Simulation summary

r²SCAN gives amorphous Mo58N33Ti9 (remark: a learned potential made the glass) a density of 8.430 g/cm³, a mean coordination of 10.053, a mean bond length of 2.623 Å and a formation energy of -0.309 eV/atom.

r²SCAN gives Zr3BN (No. 63) (remark: metallic, and in good metals electrons carry most of the heat) a bulk over shear modulus of 1.89, a longitudinal sound speed of 6.73 km/s, a transverse sound speed of 3.75 km/s, a mean sound speed of 4.17 km/s, a Debye temperature of 503 K and a minimum lattice thermal conductivity of 1.3 W/(m K).

r²SCAN gives LaSbO3 (R3m) a r2SCAN gap without the coupling of 3.97 eV.

PBEsol predicts that PdPtNi2V2 (No. 25) (-1% biaxial strain parallel to (100)) has a lowest optical phonon at the zone centre (negative if imaginary) of 81.15 cm⁻¹.

r²SCAN predicts that the Zr3Ir–HfO2 interface (remark: a learned potential made the glass; this method failed a lab check: effective work function on HfO₂) has an effective work function of 3.52 eV.

r²SCAN predicts that the (10-11) Al2MnSi surface (No. 194) (outermost layer Al, subsurface AlSi) has a moment within spheres of topmost atoms (Mn) of 3.03 μB.

r²SCAN+rVV10 predicts that CrTeAt (No. 109) has a computed band gap of 0.25 eV.

r²SCAN predicts that NH4AgBr3 (No. 115) has a resistivity times mean free path along worst axis of 34.2 ×10⁻¹⁶ Ω m².

r²SCAN predicts that Zr3Li5S8 (No. 166) has a unscreened plasma energy of free electrons of 2.38 eV, a least unscreened plasma energy over polarisations of 1.69 eV, a lowest plasmon of 0.98 eV, a width of clear window above plasmon of 0.20 eV, a sunlight absorbed by an opaque piece of 76 % and a daylight through a 10 nm film of 80 %.

r²SCAN with HSE06 band edges gives F replacing O (F_{O}) in Ba4B2ON4 (No. 64) (at the chemical potential limit most favorable to the defect) (remark: further charges may be stable) a formation energy with Fermi level at valence band top (charge +1) of -2.45 eV.

r²SCAN gives SrCaPt (Pnma) a width of hyperbolic range of 0.00 eV and a mean interband ε2 from 800 to 2500 nm of 32.

r²SCAN + spin-orbit coupling predicts that electrons in MgZnSe2 (Pna21) has a highest power factor over relaxation time (300 K) of 1.7 ×10¹⁰ W/(m K² s), a highest power factor over relaxation time (600 K) of 4.7 ×10¹⁰ W/(m K² s) and a highest power factor over relaxation time (900 K) of 8.5 ×10¹⁰ W/(m K² s).

r²SCAN gives HgAg2GeS4 (No. 7) a mean Bader charge (Ag) of 0.45 e, a mean Bader charge (Hg) of 0.61 e, a mean Bader charge (Ge) of 1.42 e and a mean Bader charge (S) of -0.74 e.

r²SCAN gives AlBa2TeO6 (No. 166) a hole mass (in the ab plane) of 1.6 m_e.

When Li (Im-3m) is measured, the shear modulus is 4.2 GPa (β (bcc, A2)), the Young's modulus is 12 GPa, the Poisson's ratio is 0.359 (bcc), the C11 is 13.5 GPa (bcc, 298 K) and the C12 is 11.28 GPa (single crystal, 300 K). PBE gives Li (Im-3m) an isotropic shear modulus of 4.48 GPa, an isotropic Young's modulus of 12.1 GPa, an isotropic Poisson's ratio of 0.354, an elastic constant C11 of 15.0 GPa, an elastic constant C12 of 13.3 GPa and an elastic constant C13 of 13.3 GPa.

r²SCAN predicts that W2VNbSi2C6 (No. 8) has a density of states within about 0.4 eV of the Fermi level of 0.339 states/eV per atom.

PBEsol gives Sn4CuAg4Au (No. 6) (at p = 4 GPa) a density of states within about 0.2 eV of the Fermi level of 0.312 states/eV per atom.

r²SCAN + spin-orbit coupling predicts that n-type conduction in Nb2Sr2O7 (No. 12) has a Seebeck coefficient at 300 K (doping 1e+18 per cm³) of -740 μV/K, a Seebeck coefficient at 300 K (doping 1e+19 per cm³) of -541 μV/K, a Seebeck coefficient at 300 K (doping 1e+20 per cm³) of -342 μV/K and a Seebeck coefficient at 300 K (doping 1e+21 per cm³) of -139 μV/K.

vdW-DF3-opt2 predicts that Al2Ga2NP3 (No. 5) has a hole mass (harmonic mean over directions) of 0.299 m_e.

r²SCAN+rVV10 gives amorphous HfO2-Ta2O5-SiO2 (25.1 mol% SiO2 and 14.3 mol% Ta2O5, balance HfO2) (remark: a learned potential made the glass; this method failed its lab check; its conductivities tend to be low) a Allen-Feldman thermal conductivity at 300 K of 0.655 W/(m K) and a thermal diffusivity at 300 K of 0.290 mm²/s.

LDA predicts that the (100) BaS3 surface (No. 41) (3.4 Å slab) has a surface ionization energy of 4.30 eV.

r²SCAN predicts that the (001) Cr2Ta2C3 surface (No. 12) has a work function of 4.04 eV.

SevenNet-0 (machine-learned potential) gives FeCuNi5 (Imm2) a formation energy of 0.02 eV/atom.

HISS predicts that Sn2PtSrSi (No. 107) has a lowest optical phonon at the zone centre (negative if imaginary) of 89.14 cm⁻¹.

r²SCAN + spin-orbit coupling gives positive charge carriers (holes) in SnMgF4 (No. 2) a Seebeck coefficient at 600 K (doping 1e+18 per cm³) of 694 μV/K, a Seebeck coefficient at 600 K (doping 1e+19 per cm³) of 496 μV/K, a Seebeck coefficient at 600 K (doping 1e+20 per cm³) of 298 μV/K and a Seebeck coefficient at 600 K (doping 1e+21 per cm³) of 112 μV/K.

r²SCAN+U predicts that Li2Fe2Si4O11 (P-1) has an energy above hull of 5 meV/atom and a density of 3.28 g/cm³.

r²SCAN gives GaTi4C2P (No. 187) a unscreened plasma energy of free electrons of 3.94 eV, a least unscreened plasma energy over polarisations of 2.63 eV, a lowest plasmon of 17.32 eV, a sunlight absorbed by an opaque piece of 48 %, a daylight through a 10 nm film of 25 % and a width of hyperbolic range of 0.00 eV.

r²SCAN with HSE06 band edges gives a S monovacancy (V_{S}) in AlCuSeS (No. 24) (at the chemical potential limit most favorable to the defect) a formation energy with Fermi level at valence band top (charge +2) of 1.11 eV, a formation energy with Fermi level at valence band top (charge 0) of 2.13 eV, a formation energy with Fermi level at valence band top (charge -1) of 4.06 eV, a formation energy with Fermi level at valence band top (charge -2) of 6.43 eV and a formation energy with Fermi level at valence band top (charge -3) of 9.92 eV.

r²SCAN predicts that Fe4MoTi (No. 216) has a field gradient Vzz (Ti) of 0.00 ×10²¹ V/m², a field gradient Vzz (Mo) of 0.00 ×10²¹ V/m², a field gradient Vzz (Fe) of -4.82 ×10²¹ V/m² and a field gradient's asymmetry (Fe) of 0.00.

r²SCAN+rVV10 gives TlZnSb (No. 62) an energy above hull of 0.0 meV/atom, a cohesive energy of 2.34 eV/atom, a density of 8.56 g/cm³ and a formation energy with spin-orbit coupling of -0.037 eV/atom.

r²SCAN with HSE06 band edges gives a H interstitial defect (H_{i}) in ScTeO3F (No. 52) an emission width at 300 K (hole capture at charge 0) of 0.78 eV.

HSE06 predicts that Rb2CaPuO6 (Fm-3m) has a computed band gap of 2.43 eV.